Computed values

At the r²SCAN level, zinc-blende cadmium(II) sulfide (+2% [110] uniaxial strain) shows a volume per atom of 25.6 Å³/atom. In experiments on unstrained CdS (F-43m), the volume is 24.81 Å³/atom (diffraction).
At the GGA-PBEsol level, CaNbNO$_{2}$ [P4mm] shows a volume per atom of 13.4 Å³/atom.
According to r²SCAN, GeMoO$_{5}$ [Ima2] has a volume per atom of 13.8 Å³/atom.
At the HSE level, Mo2Si [I4/mcm] shows a volume per atom of 14.2 Å³/atom.